First-principles data

[r2SCAN meta-GGA] lanthanum cobalt aluminum sulfide La3CoAlS7 (P63, no. 173): specific heat capacity at room temperature = 0.380 J g⁻¹ K⁻¹
[r2SCAN shifted to the HSE06 gap] Na2PdO2 (Immm): long-wavelength refractive index = 1.99, high-frequency dielectric constant = 3.98, n at 589 nm = 2.07, birefringence Δn at long wavelengths = 0.244, birefringence at 589 nm = 0.268, Abbe no. = 18
[r2SCAN meta-GGA] ReSi (P213): calculated band gap with SOC = 0.00 eV; vs measured: band gap = 0 eV (FeSi type, a metal, no gap)
[GGA-PBEsol] Hf-Zr-Al compound Hf2ZrAl (P4/mmm, no. 123): formation energy per atom = -0.27 eV/atom
[HSE06 hybrid DFT] zinc chromium fluoride ZnCrF6 (R-3, no. 148): calculated VBM–CBM gap = 3.16 eV
[r2SCAN meta-GGA] La-Ni-Ga-Al compound La2Ni4GaAl (P-3m1, no. 164): La 5d PDOS per atom integrated over occupied states = 2.2, band center ε_5d − EF of occupied La states = -2.45 eV, La 4f PDOS per atom integrated over occupied states = 0.2, band center ε_4f − EF of occupied La states = -1.76 eV, Ni 3d PDOS per atom integrated over occupied states = 8.9, band center ε_3d − EF of occupied Ni states = -1.94 eV
[r2SCAN meta-GGA] PbCuAsO4 (P-1, no. 2): C45 = -6.4 GPa, C46 = -0.8 GPa, C56 = 2.0 GPa
[GGA-PBEsol] CsO (caesium peroxide) (Cmce, no. 64), [010] axis strained uniaxially by +2.25% (remark: without LO-TO splitting): highest optical phonon frequency at Γ = 836 cm⁻¹; vs measured: unstrained CsO (Immm): highest zone-centre phonon = 742.5 cm⁻¹ (powder, Raman)
[HSE06 hybrid DFT] 4H-carborundum, O–B complex (O(C)–B(C)): pair binding energy for Fermi energy at the valence band edge (positive if bound) = 0.40 eV, pair binding energy for Fermi energy at mid-gap (positive if bound) = 1.09 eV, pair binding energy for Fermi energy at the conduction band edge (positive if bound) = 0.45 eV, pair binding energy for neutral defects (positive if bound) = 2.47 eV
[AM05] indium fluoride In2F3 (C2/m, no. 12): cell volume per atom = 18.9 Å³ per atom
[r2SCAN meta-GGA] Sc-Pd-Cu-In compound Sc4Pd2CuIn (R-3m, no. 166): Drude plasma energy ħΩ_p = 4.14 eV, √⟨v_F²⟩ = 4.50 ×10⁵ m/s, electrical resistivity times electron MFP = 13.6 ×10⁻¹⁶ Ω m², lowest plasma frequency ωp = 4.08 eV, maximum plasma frequency = 4.17 eV, figure of merit ρλ along the optimal transport axis = 13.3 ×10⁻¹⁶ Ω m²
[r2SCAN+rVV10] PrN (praseodymium(III) nitride) (R3m, no. 160), (02-21) surface plane: γ_surf = 1.57 J/m^2
[r2SCAN + SOC] LuN (lutetium(III) nitride) (Fm-3m, no. 225), hole transport (remark: The undoped crystal's own electrons and holes change the coefficient by 10 μV/K or more up to 10¹⁹ per cm³ at 300 K, up to 10²⁰ at 600 K and up to 10²⁰ at 900 K, and the second set's often at heavier doping and lower temperature too. Those values, of which some even have their sign reversed, hang on the gap, and on giving electrons and holes the same relaxation time. r2SCAN usually makes a gap too narrow): maximum PF/τ at room temperature = 9.8 ×10¹⁰ W/(m K² s), maximum PF/τ at 600 K = 27 ×10¹⁰ W/(m K² s), maximum PF/τ at 900 K = 54 ×10¹⁰ W/(m K² s)
[HSE06 hybrid DFT] strontium aluminum oxide Sr2Al6O11 (Pnnm, no. 58): calculated VBM–CBM gap = 5.93 eV
[HSE06 + SOC] Be2Sn2AsP3 (C2, no. 5), hole transport: maximum S²σ/τ at room temperature for abs(S) ≥ 100 μV/K = 6.2 ×10¹⁰ W/(m K² s), maximum S²σ/τ at 600 K for abs(S) ≥ 100 μV/K = 29 ×10¹⁰ W/(m K² s)
[r2SCAN meta-GGA] Hf-Sn compound HfSn2 (Cmcm, no. 63): ħω_p (intraband, unscreened) = 3.56 eV, lowest principal unscreened plasma frequency = 2.31 eV, lowest plasmon energy ħω_pl = 15.07 eV, solar-weighted absorptance of an optically thick sample = 42 %, fraction of daylight transmitted by a 10-nm-thick film = 17 %, hyperbolic window width = 0.00 eV